First-principles data

With WC, we obtain for MoN2W in #187 a density of states N(E) averaged over approximately E_F ± 0.2 eV of 0.515 states/eV per atom and a Fermi velocity averaged over the Fermi surface of 6.368 10⁵ m/s.

With r2SCAN meta-GGA, we obtain for F6FeNaPd in #149 a magnetization M of 0.0 Bohr magnetons per atom.

Calculations on an isolated sheet of MgO2Sn in #39 (thickness of 2 layers) with DFT-LDA (remark: doubtful: the cell isn't fully relaxed) yield a cleaving energy of 0.4 J/m2.

Calculations on As2Cu4P6Si in #2 with HSE06 hybrid DFT yield a calculated energy gap of 1.7 eV.

With PET-OMAD-S (machine-learned potential), we obtain for wurtzite BP (+2% (0001) biaxial strain) a lowest zone-centre optic mode frequency (negative when imaginary) of 187.7 cm⁻¹, a κ_l,avg (300 K) of 349.9 W m⁻¹ K⁻¹, a 300 K lattice thermal conductivity (LTC) transverse to the c axis of 363.4 W m⁻¹ K⁻¹, a lattice contribution to the c-axis thermal conductivity at room temperature of 323.1 W m⁻¹ K⁻¹ and a direction-averaged lattice contribution to the thermal conductivity at room temperature with every element isotopically pure of 375.4 W m⁻¹ K⁻¹. As measured, unstrained BP (F-43m) has a thermal conductivity of 490 W/(m K) (295 K, time-domain thermoreflectance) and a thermal conductivity of 490 W/(m K). As measured, unstrained BP (zincblende, F-43m) has a thermal conductivity of 4.6 W/(cm K).

Calculations on GeO3Sn in #163 with HSE06+D3 yield a formation energy from the elements of -1.6 eV/atom.

With r2SCAN meta-GGA, we obtain for Ba2F6KNa in #225 a V/N of 17 Å³ per atom.

Calculations on β′-CuZn (+2% (111) biaxial strain) with r2SCAN meta-GGA yield a ρλ figure of merit for basal-plane transport of 7.225 10⁻¹⁶ Ω m², a c-axis resistivity scaling figure of merit (ρ_0λ) of 7.111 10⁻¹⁶ Ω m², an elastic strain energy of 8.217 meV per atom and a ⟨σ_∥⟩ (tension positive) of 5.231 GPa.

Calculations on zinc-blende CdTe in F-43m (at 1 GPa) with r2SCAN+rVV10 yield a harmonic average of the effective mass of holes over crystal directions of 0.206 mₑ. When CdTe (F-43m) at ambient pressure is measured, the hole mass is 0.72 mₑ (of the heavy hole).

Calculations on an isolated sheet of Br2Ni in #166 (thickness of 2 layers) with PBE+D3(BJ) yield a cleaving energy of 0.3 J/m2.

With DD-r2SCANH with spin-orbit coupling, we obtain for Cu3NbSe3Te in #160 a calculated energy gap of 2.0 eV.

With rigid-ion Morse (force field), we obtain for MgZnO2 in P-4m2 (-2% biaxial strain in the (100) plane) an elastic strain energy of 5.772 meV per atom and a ⟨σ_∥⟩ (tension positive) of -3.790 GPa.

Calculations on Ba2CdScTe4I in Cmc21 with r2SCAN meta-GGA yield a magnetization M of 0.0 Bohr magnetons per atom.

Calculations on IrSiTi in #62 with r2SCAN with the coupling to phonons yield a Sommerfeld constant γ from r2SCAN of 10.50 mJ/(mol K²).

With DFT-LDA, we obtain for rock-salt CaSe in Fm-3m a V/N of 24 Å³ per atom.

With DFT (PBEsol), we obtain for Si3Ti4V in #140 a PBEsol (∂P/∂T)_V at room temperature of 3.66 MPa/K.